Calculated properties

When Zr(TeO₃)₂ [P2₁] is calculated with r²SCAN, the modulus of rigidity is 24 GPa and the modulus of elasticity is 55 GPa.

When Pd₅Cu₂Al [Pbam] is calculated with r²SCAN, the modulus of rigidity is 57 GPa and the modulus of elasticity is 154 GPa.

As measured, Ni3Sn4 (C2/m) has a shear modulus of 50 GPa (293 K, from Young's modulus and Poisson's ratio measured in compression) and a Young's modulus of 133.3 GPa (298 K). We ran r²SCAN on Ni₃Sn₄ [C2/m] and found that its modulus of rigidity is 55 GPa and its modulus of elasticity is 143 GPa.

When MoSb₂Se [P2₁/c] is calculated with r²SCAN, the modulus of rigidity is 29.2 GPa, the modulus of elasticity is 72.9 GPa, the negative ratio of transverse to axial strain is 0.25, the volumetric mass density is 6.84 g/cc, the bulk modulus of elasticity is 46.4 GPa and the universal elastic anisotropy index is 0.88.

We ran r²SCAN on Ta₁₀Nb₅HgBi₂ [P4/mmm] and found that its modulus of rigidity is 30 GPa and its modulus of elasticity is 80 GPa.

When KDyTe₂ [R-3m] is calculated with r²SCAN, the modulus of rigidity is 20 GPa and the modulus of elasticity is 49 GPa.

We ran r²SCAN on Hf2PtAu3 [P4mm] and found that its modulus of rigidity is 70.7 GPa, its modulus of elasticity is 188 GPa, its negative ratio of transverse to axial strain is 0.33, its volumetric mass density is 17.6 g/cc, its bulk modulus of elasticity is 183 GPa and its universal elastic anisotropy index is 1.4.

When Sr₃CoRuO₆ [C2/c] is calculated with r2SCAN+U, the modulus of rigidity is 58.3 GPa, the modulus of elasticity is 149 GPa, the negative ratio of transverse to axial strain is 0.28, the volumetric mass density is 5.78 g/cc, the bulk modulus of elasticity is 113 GPa and the universal elastic anisotropy index is 0.25.

When Sc3MgCo2 [P4/mmm] is calculated with r²SCAN, the modulus of rigidity is 50.8 GPa, the modulus of elasticity is 123 GPa, the negative ratio of transverse to axial strain is 0.21, the volumetric mass density is 4.17 g/cc, the bulk modulus of elasticity is 71.0 GPa and the universal elastic anisotropy index is 0.34.

We ran r²SCAN on Ag6Al5 [Cm] and found that its modulus of rigidity is 30.3 GPa, its modulus of elasticity is 82.6 GPa, its negative ratio of transverse to axial strain is 0.36, its volumetric mass density is 7.16 g/cc, its bulk modulus of elasticity is 101 GPa and its universal elastic anisotropy index is 0.62.

We ran r²SCAN on Rh2AuAl3 [P4/mmm] and found that its modulus of rigidity is 74.0 GPa, its modulus of elasticity is 196 GPa, its negative ratio of transverse to axial strain is 0.32, its volumetric mass density is 9.46 g/cc, its bulk modulus of elasticity is 182 GPa and its universal elastic anisotropy index is 0.37.

When GaMoO₄ [I4₁md] is calculated with r2SCAN+U, the modulus of rigidity is 105 GPa and the modulus of elasticity is 271 GPa.